DFT results

Calculations on Cs2GeSe3 (space group C2/m) with r2SCAN+rVV10 yield a shear modulus G of 7 GPa and a Young's modulus of 17 GPa. Calculations on TiCo6Ga (space group P4/mmm) with r²SCAN yield a shear modulus G of 72.1 GPa, a Young's modulus of 191 GPa, a Poisson ratio (ν) of 0.33, a calculated density of 8.46 g cm⁻³, an incompressibility K of 184 GPa and a universal elastic anisotropy index of 3.8. Calculations on Sr2ZnSbN (space group P21/m) with r2SCAN+rVV10 yield a shear modulus G of 33.4 GPa, a Young's modulus of 82.6 GPa, a Poisson ratio (ν) of 0.24, a calculated density of 5.08 g cm⁻³, an incompressibility K of 50.8 GPa and a universal elastic anisotropy index of 0.28. With r²SCAN, we obtain for laurionite-type lead hydroxide bromide a shear modulus G of 11.9 GPa, a Young's modulus of 31.7 GPa, a Poisson ratio (ν) of 0.33, a calculated density of 6.55 g cm⁻³, an incompressibility K of 30.1 GPa and a universal elastic anisotropy index of 0.18. Experimentally, it has a density of 6.721 g/cm³ (rhombic (laurionite-type, bromolaurionite), single crystal, 292 K, printed as specific gravity). With r²SCAN, we obtain for LaAs5 (space group P21/m) a shear modulus G of 28.2 GPa, a Young's modulus of 71.5 GPa, a Poisson ratio (ν) of 0.27, a calculated density of 5.83 g cm⁻³, an incompressibility K of 48.3 GPa and a universal elastic anisotropy index of 1.0. Calculations on rhodium sesquioxide (space group Pbca) with r²SCAN yield a shear modulus G of 117 GPa, a Young's modulus of 305 GPa, a Poisson ratio (ν) of 0.30, a calculated density of 8.13 g cm⁻³, an incompressibility K of 257 GPa and a universal elastic anisotropy index of 0.26. In the lab, Rh2O3 (Pbca) shows a density of 8.19 g/cm³ (III, orthorhombic, X-ray density, metastable at room temperature, X-ray diffraction). With r²SCAN, we obtain for Eu2Zn2As3 (space group C2/m) a shear modulus G of 36.9 GPa, a Young's modulus of 91.6 GPa, a Poisson ratio (ν) of 0.24, a calculated density of 6.87 g cm⁻³, an incompressibility K of 58.2 GPa and a universal elastic anisotropy index of 0.36. Calculations on tantalum(II) oxide (space group Pm-3m) with r²SCAN yield a shear modulus G of 180 GPa, a Young's modulus of 445 GPa, a Poisson ratio (ν) of 0.24, a calculated density of 13.2 g cm⁻³, an incompressibility K of 284 GPa and a universal elastic anisotropy index of 0.34. With r²SCAN, we obtain for Ca2HfZrS6 (space group P21/c) a shear modulus G of 43 GPa and a Young's modulus of 108 GPa. Calculations on iron monosilicide (space group C2/m) with r²SCAN yield a shear modulus G of 108 GPa and a Young's modulus of 266 GPa. In the lab, FeSi (P213) shows a shear modulus of 116.5 GPa (ultrasonic interferometry with synchrotron X-rays) and a Young's modulus of 312 GPa (polycrystal, 273 K, flexural resonance). With r2SCAN+rVV10, we obtain for ZnP (space group Pbca) a shear modulus G of 56 GPa and a Young's modulus of 139 GPa. With r²SCAN, we obtain for CdBeSe2 (space group I-42d) a shear modulus G of 29.8 GPa, a Young's modulus of 77.3 GPa, a Poisson ratio (ν) of 0.30, a calculated density of 5.23 g cm⁻³, an incompressibility K of 63.5 GPa and a universal elastic anisotropy index of 0.68.